Calculated properties

AsNO [I2₁2₁2₁, No. 24] was studied in DFT-PBEsol, where its lowest optical phonon at the zone centre (negative if imaginary) equals 175.6 cm⁻¹, its mean linear thermal expansion coefficient at 300 K equals 6.016 10⁻⁶/K, its mean Grüneisen parameter at 300 K equals 0.361, its heat capacity at constant pressure at 300 K equals 52.38 J/(mol K) and its entropy at 298.15 K equals 54.66 J/(mol K).
SrNbNO₂ [P4mm, No. 99] was studied in DFT-PBEsol, where its lowest optical phonon at the zone centre (negative if imaginary) equals 128.5 cm⁻¹, its mean Grüneisen parameter at 300 K equals -0.128, its heat capacity at constant pressure at 300 K equals 99.45 J/(mol K) and its entropy at 298.15 K equals 114.90 J/(mol K).
MgCu₂GeTe₄ [I4̄2m, No. 121] was studied in DFT-r2SCAN, where its lowest optical phonon at the zone centre (negative if imaginary) equals 49.71 cm⁻¹, its mean linear thermal expansion coefficient at 300 K equals 8.807 10⁻⁶/K, its mean Grüneisen parameter at 300 K equals 0.950, its heat capacity at constant pressure at 300 K equals 192.48 J/(mol K) and its entropy at 298.15 K equals 321.76 J/(mol K).
Within DFT-PBEsol, ordered Ge₀.₇₅Sn₀.₂₅O₂ [Pmmm, No. 47] is found to have a lowest optical phonon at the zone centre (negative if imaginary) of 110.4 cm⁻¹, a mean linear thermal expansion coefficient at 300 K of 5.215 10⁻⁶/K, a mean Grüneisen parameter at 300 K of 1.124, a heat capacity at constant pressure at 300 K of 54.15 J/(mol K) and an entropy at 298.15 K of 48.06 J/(mol K).
AgAlSe2 [P42/m] was studied in DFT-PBEsol, where its lowest optical phonon at the zone centre (negative if imaginary) equals 28.67 cm⁻¹, its mean linear thermal expansion coefficient at 300 K equals -2.346 10⁻⁶/K, its thermal expansion coefficient across the c axis at 300 K equals 2.501 10⁻⁶/K, its thermal expansion coefficient along the c axis at 300 K equals -12.04 10⁻⁶/K, its mean Grüneisen parameter at 300 K equals -0.053 and its heat capacity at constant pressure at 300 K equals 92.60 J/(mol K).
Within DFT-PBEsol, Bi₄Se₃ [R3̄m, No. 166] is found to have a lowest optical phonon at the zone centre (negative if imaginary) of 27.66 cm⁻¹, a mean linear thermal expansion coefficient at 300 K of 13.85 10⁻⁶/K, a mean Grüneisen parameter at 300 K of 1.254, a heat capacity at constant pressure at 300 K of 174.16 J/(mol K) and an entropy at 298.15 K of 343.42 J/(mol K). Experiment gives Bi4Se3 (R-3m) a standard entropy of 391 J/(mol K) (powder, 298 K, EMF of concentration cells).
Within DFT-PBEsol, Sr4SeTe3 [Cmmm] is found to have a lowest optical phonon at the zone centre (negative if imaginary) of 50.19 cm⁻¹, a mean electronic relative permittivity of 6.079, a mean linear thermal expansion coefficient at 300 K of 15.40 10⁻⁶/K, a mean Grüneisen parameter at 300 K of 1.484, a heat capacity at constant pressure at 300 K of 199.44 J/(mol K) and an entropy at 298.15 K of 357.04 J/(mol K).
Within DFT-PBEsol, SnHf2SiO8 [Cmmm] is found to have a lowest optical phonon at the zone centre (negative if imaginary) of 77.40 cm⁻¹, a mean electronic relative permittivity of 4.482, a mean linear thermal expansion coefficient at 300 K of 3.419 10⁻⁶/K, a mean Grüneisen parameter at 300 K of 0.855, a heat capacity at constant pressure at 300 K of 220.0 J/(mol K) and an entropy at 298.15 K of 205.1 J/(mol K).